* intermetallic TiRhPtPd (P1̄, #2): PBEsol+DMFT Sommerfeld parameter γ 9.080 mJ/(mol K²)
* rock-salt NbC (Fm-3m), +1.6% biaxial strain in the (110) plane: PBEsol+DMFT Sommerfeld parameter γ 1.894 mJ/(mol K²) [expt.: NbC (Fm-3m): Sommerfeld coefficient 3 mJ/(mol K²) (from the normal state's heat capacity, on a pressed powder)]